SrNi2V2O8 in R-3, temp. 300 K by r2SCAN+U → phonon frequency below which 50% of the heat is carried for a grain size of 100 nm 119 cm-1, phonon frequency below which 90% of the heat is carried for a grain size of 100 nm 380 cm-1
Ag2HgI4 in P-42m, point defect Ag_Hg, chemical potentials set by the host's decomposition products by r2SCAN+rVV10 with HSE06 band edges (remark: further charges may be stable) → formation energy with the Fermi level at midgap 0.38 eV
La4Ni3Pt3Mn2Si8 in C2 by DFT (LDA) → magnetic moment per atom 0.24 μB/atom
SrGeOS2 in P212121 by DFT-HSE06 → computed band gap 4.39 eV [expt.: band gap 3.9 eV (298 K, UV-vis diffuse reflectance)]
Ge3Se2Te in P2/m by PET-OMAD-S (machine-learned potential) → heat of formation -0.17 eV per atom
TlHg2InBr4 in P1 by r2SCAN+rVV10 shifted to the HSE06 gap → computed excess of the optical onset over the energy gap 0.17 eV, direct absorption onset at α = 10 μm⁻¹ 2.58 eV, direct-transition absorption coefficient α(589 nm) 0.00 per μm, limiting efficiency of a 0.5-micrometre-thick solar cell based on the direct absorption spectrum 13.9 %
BiSnSbO6 in P312, point defect V_Sn by r2SCAN with HSE06 band edges (remark: further charges may be stable) → N_unpaired (q = +1) 1, N_unpaired (q = -1) 1, N_unpaired (q = -2) 0.00, N_unpaired (q = -4) 0.00
ScPd4Sb in C2/m by DFT-r2SCAN → ħω_p 4.69 eV, RMS Fermi velocity 6.12 ×10⁵ m/s, λ × ρ_0 14.4 ×10⁻¹⁶ Ω m², minimum plasma frequency 4.02 eV, ω_p,max 5.67 eV, resistivity–mean free path product along the best axis 10.1 ×10⁻¹⁶ Ω m²
CsTl5Br6 in C2/m by r2SCAN+rVV10 → electron occupation of the 5p subshell per cesium atom 6.0, normalized first moment of the occupied Cs 5p projected density of states about the VBM -7.42 eV, electron occupation of the 6s subshell per thallium atom 1.9, normalized first moment of the occupied Tl 6s projected density of states about the VBM -3.74 eV, electron occupation of the 6p subshell per thallium atom 0.8, electron occupation of the 4p subshell per bromine atom 5.4
Si, Bi_Si-N_i complex by DFT-HSE06 → pair binding energy (E_F at the VBM, energy cost of separating the pair) 0.16 eV, pair binding energy (E_F at midgap, energy cost of separating the pair) 0.72 eV, pair binding energy (E_F at the CBM, energy cost of separating the pair) 0.97 eV, pair binding energy (neutral defects, energy cost of separating the pair) 1.25 eV
ordered CsK0.5Rb0.5PtC2 in Cm, (010) plane strained biaxially by -3%, remaining dimensions unchanged by DFT-HSE06 → mean NN distance 2.143 Å, minimum first-shell coordination distance d_min of Rb 3.254 Å, longest Rb bond length in the first coordination shell 3.857 Å
Ba2Te3O10 in C2/m by r2SCAN shifted to the HSE06 gap → refractive index n (λ → ∞) 2.08, high-frequency relative permittivity 4.32, refractive index n (λ = 589 nm) 2.16, optical birefringence (λ → ∞) 0.020, birefringence (λ = 589 nm) 0.028, direct absorption onset at α = 1 μm⁻¹ 2.68 eV
Ta5Mn4Ni in P4/mmm by DFT-r2SCAN → bulk modulus K 246 GPa
ZrNb3CrN5 in Imm2 by PET-OMat-S (machine-learned potential) → heat of formation -1.00 eV per atom
RbSrSi2NH6F22 in P1 by DFT-r2SCAN → heat of formation -2.32 eV per atom
Ca4MgSe5 in R-3m, (10-14) surface, outermost layer Se (out of CaSe), subsurface Ca (out of CaSe), Se (out of CaSe), Ca (out of CaSe) and MgSe, from the bulk band edges by r2SCAN+rVV10 → surface ionization potential (IP) 5.92 eV
ErAu3Al7 in R-3c by DFT-r2SCAN → imaginary part of the dielectric constant due to interband transitions at 3 eV 22, imaginary part of the dielectric constant due to interband transitions at 5 eV 7.0
film of NbB2 on InGaAs2(001) by r2SCAN with HSE06 band edges (remark: this method failed a lab check: a barrier's change between two contacts on one III–V crystal; this method failed a lab check: a barrier's change between two nitrides or other such compounds on Si or Ge) → n-SBH 0.0110 eV, p-SBH 0.508 eV
Fm-3m SnF3(100) on Pn-3m Cu2O(110), fit 3 by r2SCAN+rVV10 with HSE06 band edges → VBM of SnF3 relative to Cu2O -2.25 eV, CBM of SnF3 relative to Cu2O -0.229 eV
orthorhombic Sr2Si by DFT-HSE06 → computed minimum direct band gap 0.82 eV, D_calc 3.37 g/cm³, formation energy ΔE_cp relative to the most competing phases -28 meV atom⁻¹
MnCo5 in P4/mmm by DFT-r2SCAN → electron occupation of the 3d subshell per manganese atom 5.8, centroid of the occupied Mn 3d PDOS (E_F = 0) -2.27 eV, electron occupation of the 3d subshell per cobalt atom 7.7, centroid of the occupied Co 3d PDOS (E_F = 0) -3.09 eV
Cu3TaTe4 in P-43m, (110) surface, ending in half a plane of Cu2Te2 over CuTaTe2 by r2SCAN+rVV10 → computed surface gap 1.25 eV
Sc3In in Pm-3m by DFT-r2SCAN → cell volume per atom 23.2 Å3/atom [expt.: Sc3In (P63/mmc): volume 23.13 Å³/atom (diffraction)]
LuPu2O4 in Fd-3m by r2SCAN+U → interband transition threshold 0.54 eV, solar absorptance α_s (opaque) 78 %, light transmittance τ_v of a 10 nm layer 71 %, mean interband ε″ (800–2500 nm) 4.4
MgCu2-type ZrZn2 by DFT-r2SCAN → D_calc 7.41 g/cm³, formation energy ΔE_cp relative to the most competing phases -52 meV atom⁻¹, cohesive energy of the solid 3.25 eV per atom, N(E_F) 0.44 per eV per atom [expt.: density 7.16 g/cm³ (cubic)]
TiSi(001) on a Cu3AsS4(010) substrate by r2SCAN+rVV10 → shortest interatomic distance across the interface 2.18 Å, interface dipole -1.14 eV
1T-VSe2, point defect Bi_Se, 1 out of 18 by HSE06+D3(BJ) (remark: doubtful: the cells may differ in a second way, such as a distortion that only some of them made, so their differences needn't come from the stated change) → ΔE_sub 0.43 eV
Tl2MnGeCl6 in R-3, (10-10) surface, 8.3 Å thin film by HISS (remark: not the ground state) → magnetic moment per atom 0.50 μB/atom
AlAs, diffusion of the Ga_Al-V_Al complex, -3 charge state by DFT-r2SCAN → three-dimensional migration energy 1.91 eV, highest saddle-point energy for solute jumps 1.91 eV
ordered MgGa0.5Al0.5 in P21/m by DFT-r2SCAN → mean interband ε″ (800–2500 nm) 10
Mg2RuH4 in Cmcm by DFT-r2SCAN → bulk modulus K 71 GPa
Ti4GaC2 in Cmcm by PBEsol+DMFT at 600 K with a fixed double counting → relative DMFT spectral weight of the magnetic ions at the poorer gap edge (taken as 0 for no gap or a gap set by a wide band) 0.00 %